Computed values

| Compound | Space group | Theory | Remark | Result | experiment |
|---|---|---|---|---|---|
| RbCuZrS₃ | No. 63 | r²SCAN | - | band gap pressure coefficient -6.3 meV/GPa; theoretical bandgap volume deformation potential αV 0.25 eV; theoretical V(∂Eg^dir/∂V) 0.25 eV; inverse volume compressibility 39.9 GPa | - |
| strontium zirconate | No. 127 | r²SCAN | - | band gap pressure coefficient 12.4 meV/GPa; theoretical bandgap volume deformation potential αV -1.92 eV; theoretical V(∂Eg^dir/∂V) -0.26 eV; inverse volume compressibility 155 GPa | SrZrO3 (Pnma): bulk modulus = 157 GPa (powder, quoted from McKnight et al. and Knight and Bull) |
| MgNb₃O₈ | No. 8 | r²SCAN | - | band gap pressure coefficient -34.3 meV/GPa; theoretical bandgap volume deformation potential αV 4.50 eV; theoretical V(∂Eg^dir/∂V) 5.69 eV; volume scaling exponent of the magnetic moment 13.4; inverse volume compressibility 131 GPa | - |
| SrV₂TeO₈ | No. 12 | r²SCAN | - | band gap pressure coefficient -60.9 meV/GPa; theoretical bandgap volume deformation potential αV 2.53 eV; theoretical V(∂Eg^dir/∂V) 0.90 eV; inverse volume compressibility 41.6 GPa | - |
| C₂₀H₁₈N₄ | No. 2 | r²SCAN+rVV10 | - | band gap pressure coefficient -103 meV/GPa; theoretical bandgap volume deformation potential αV 1.27 eV; theoretical V(∂Eg^dir/∂V) 0.96 eV; inverse volume compressibility 12.3 GPa | - |
| Lu3Al5O12 | Ia-3d | r²SCAN | - | band gap pressure coefficient -5.0 meV/GPa; theoretical bandgap volume deformation potential αV 0.98 eV; theoretical V(∂Eg^dir/∂V) 0.27 eV; inverse volume compressibility 194 GPa | bulk modulus = 189 GPa (single crystal, from single-crystal elastic constants) |
| PdGeF6 | P-31c | r²SCAN | - | band gap pressure coefficient 21.6 meV/GPa; theoretical bandgap volume deformation potential αV -1.11 eV; theoretical V(∂Eg^dir/∂V) -1.43 eV; volume scaling exponent of the magnetic moment -0.06; inverse volume compressibility 51.5 GPa | - |
| C13H14Cl2SiZr | P-1 | r²SCAN+rVV10 | - | band gap pressure coefficient -102 meV/GPa; theoretical bandgap volume deformation potential αV 1.24 eV; theoretical V(∂Eg^dir/∂V) 1.15 eV; inverse volume compressibility 12.1 GPa | - |
| BaCaMgP2 | Cmc21 | r²SCAN+rVV10 | - | band gap pressure coefficient -55.6 meV/GPa; theoretical bandgap volume deformation potential αV 2.64 eV; theoretical V(∂Eg^dir/∂V) 2.56 eV; inverse volume compressibility 47.6 GPa | - |
| EuPS₃ | No. 14 | r²SCAN | - | band gap pressure coefficient -38.7 meV/GPa; theoretical bandgap volume deformation potential αV 1.32 eV; theoretical V(∂Eg^dir/∂V) 1.28 eV; volume scaling exponent of the magnetic moment 0.01; inverse volume compressibility 34.1 GPa | - |
| Zn₃Fe₈GaO₁₆ | No. 6 | r²SCAN+U | - | band gap pressure coefficient -12.3 meV/GPa; theoretical bandgap volume deformation potential αV 2.28 eV; volume scaling exponent of the magnetic moment 0.05; inverse volume compressibility 185 GPa | - |
| Cs6K3AlSb4 | P63/mmc | r²SCAN+rVV10 | - | band gap pressure coefficient 148 meV/GPa; theoretical bandgap volume deformation potential αV -2.35 eV; theoretical V(∂Eg^dir/∂V) -2.35 eV; inverse volume compressibility 15.9 GPa | - |
| C7H7IN2O3 | P-1 | r²SCAN+rVV10 | - | band gap pressure coefficient -101 meV/GPa; theoretical bandgap volume deformation potential αV 1.26 eV; theoretical V(∂Eg^dir/∂V) 1.34 eV; inverse volume compressibility 12.5 GPa | - |
| PbFeO(BO₃) | No. 62 | r²SCAN+U | - | band gap pressure coefficient -6.4 meV/GPa; theoretical bandgap volume deformation potential αV 0.38 eV; theoretical V(∂Eg^dir/∂V) 0.57 eV; volume scaling exponent of the magnetic moment 0.03; inverse volume compressibility 59.8 GPa | - |
| Ca3(AsO4)2 | R-3m | r²SCAN | - | band gap pressure coefficient 50.2 meV/GPa; theoretical bandgap volume deformation potential αV -5.24 eV; theoretical V(∂Eg^dir/∂V) -5.21 eV; inverse volume compressibility 104 GPa | - |
| KPbCr₂F₉ | No. 62 | r²SCAN+U | - | band gap pressure coefficient 10.3 meV/GPa; theoretical bandgap volume deformation potential αV -0.53 eV; theoretical V(∂Eg^dir/∂V) -0.54 eV; volume scaling exponent of the magnetic moment 0.04; inverse volume compressibility 51.7 GPa | - |
| Na₄OI₂ | No. 139 | r²SCAN | - | band gap pressure coefficient 145 meV/GPa; theoretical bandgap volume deformation potential αV -3.39 eV; theoretical V(∂Eg^dir/∂V) -3.39 eV; inverse volume compressibility 23.5 GPa | bulk modulus = 52 GPa (tetragonal) |
| Ba₅GeBi₂ | No. 62 | r²SCAN+rVV10 | - | band gap pressure coefficient 28.8 meV/GPa; theoretical bandgap volume deformation potential αV -0.71 eV; theoretical V(∂Eg^dir/∂V) -1.15 eV; inverse volume compressibility 24.8 GPa | - |
| SrCu(CO₃)₂ | No. 2 | r²SCAN | - | band gap pressure coefficient 31.5 meV/GPa; theoretical bandgap volume deformation potential αV -1.40 eV; theoretical V(∂Eg^dir/∂V) 3.70 eV; volume scaling exponent of the magnetic moment 0.15; inverse volume compressibility 44.4 GPa | - |
| C₂₀H₂₀AgF₆N₄Sb | No. 82 | r²SCAN+rVV10 | - | band gap pressure coefficient -107 meV/GPa; theoretical bandgap volume deformation potential αV 1.31 eV; theoretical V(∂Eg^dir/∂V) 1.34 eV; inverse volume compressibility 12.2 GPa | - |
| RhSbS | No. 29 | r²SCAN | - | band gap pressure coefficient -0.7 meV/GPa; theoretical bandgap volume deformation potential αV 0.09 eV; theoretical V(∂Eg^dir/∂V) -0.19 eV; inverse volume compressibility 132 GPa | - |
| mullite-type NdMn₂O₅ | - | r²SCAN+U | 4f levels left out; 4f moments left out | band gap pressure coefficient 4.5 meV/GPa; theoretical bandgap volume deformation potential αV -0.73 eV; theoretical V(∂Eg^dir/∂V) -0.76 eV; volume scaling exponent of the magnetic moment 0.32; inverse volume compressibility 164 GPa | - |
| Ag₃PSe₄ | No. 121 | r²SCAN+rVV10 | - | band gap pressure coefficient 36.4 meV/GPa; theoretical bandgap volume deformation potential αV -2.02 eV; theoretical V(∂Eg^dir/∂V) -1.58 eV; inverse volume compressibility 55.4 GPa | - |
| Nd2As4O9 | P-1 | r²SCAN | 4f levels left out | band gap pressure coefficient -7.9 meV/GPa; theoretical bandgap volume deformation potential αV 0.22 eV; theoretical V(∂Eg^dir/∂V) 1.73 eV; inverse volume compressibility 27.8 GPa | - |